Simulation summary

When Al3 Cu1 Y2 (P3m1, no. 156) is calculated with r2SCAN, the L* is 76, the color coordinate a* is 5, the b* coordinate in CIELAB colour space is 10 and the chroma in the CIE L*a*b* colour space is 11.
When β-InSe (-2% uniaxial strain along [0001]) is calculated with HSE06+D3, the computed energy band gap is 1.1 eV. As measured, InSe (P63/mmc) has a band gap of 1.34 eV (as the energy of the lowest free exciton, at 17 K, by optical absorption, on a single crystal).
We ran r2SCAN on CaZnGa3 (I-4m2) and found that its resistivity ρ at 300 K is 13 uOhm cm.
When Cu4 Ga8 La1 (I4/mmm, no. 139) is calculated with r2SCAN, the spectral extent of optical hyperbolicity is 0.00 eV and the ⟨ε2^inter⟩ (800–2500 nm) is 64.
We ran r2SCAN with HSE06 band edges on interstitial H in Bi1 Cu3 S3 (P2_12_12_1, no. 19) (in the growth that favours it most) and found that its formation energy at the VBM for charge state +1 is 0.77 eV, its formation energy at the VBM for charge state 0 is 2.04 eV and its formation energy at the VBM for charge state -1 is 2.71 eV.
We ran r2SCAN+rVV10 on Tl2TeI6 (P21/c) and found that its C11 is 21.5 GPa, its C12 is 13.2 GPa, its C13 is 13.1 GPa, its C22 is 18.9 GPa, its C23 is 15.8 GPa and its C33 is 24.8 GPa.
When Ba2 O5 U1 (Pnma, no. 62) is calculated with r2SCAN+U, the ΔHf is -3.3 eV/atom.
When the 119Sn Mössbauer spectrum of InGaSn2 (P4/mmm) is calculated with r2SCAN, the δ(Sn) relative to CaSnO3 or SnO2 is 2.84 mm/s, the Sn quadrupole splitting is -0.18 mm/s, the electric field gradient Vzz at Sn is 2.21 ×10²¹ V/m² and the η of the EFG at Sn is 0.08.